{"formula": "K2MgCrF6", "sg": "P4/mmm", "xc": "r2SCAN meta-GGA", "largest atomic magnetic moment [μB]": 3.11, "saturation magnetic polarisation Js [T]": 0.00, "magnetic energy difference ΔE = E_other − EFM (lowest-energy other order) [meV per magnetic atom]": -8}
{"formula": "Au2HfCl4F2", "sg": "Fmmm, #69", "xc": "r2SCAN+rVV10", "density ρ [g/cc]": 5.79, "energy relative to competing phases [meV per atom]": 67, "cohesive energy per atom [eV/atom]": 4.19}
{"formula": "Ag", "sg": "Fm-3m", "case": "+1.5% biaxial strain in the (001) plane", "xc": "PBEsol+SOC", "remark": "doubtful: the k-mesh, or the interpolation on it, may be too coarse", "strain energy per atom [meV per atom]": 0.057, "mean in-plane stress σ∥ (positive = tensile) [GPa]": 0.512}
{"formula": "ZrCu2Hg", "sg": "Fm-3m, #225", "xc": "r2SCAN meta-GGA", "density ρ [g/cc]": 10.89, "cohesive energy per atom [eV/atom]": 3.64, "density of states at the Fermi level [per eV per atom]": 0.34}
{"formula": "PuRu2", "sg": "Fd-3m, #227", "xc": "DFT (PBE)", "volume per atom [A^3/atom]": 17.7, "measured": "volume = 17.38 Å³/atom (diffraction)"}
{"formula": "germanium carbide (GeC)", "sg": "R-3m, #166", "case": "+2.4% uniaxial strain parallel to [0001]", "xc": "GLLB-SC", "harmonic average of the effective mass of holes over crystal directions [m₀]": 0.287}
{"formula": "GdCrC2", "sg": "Amm2, #38", "xc": "r2SCAN meta-GGA", "magnetization M [Bohr magnetons per atom]": 0.00}
{"formula": "CsCu2Br3", "sg": "Cmcm", "xc": "r2SCAN+rVV10", "density ρ [g/cc]": 4.95, "energy relative to competing phases [meV per atom]": 1, "cohesive energy per atom [eV/atom]": 3.18}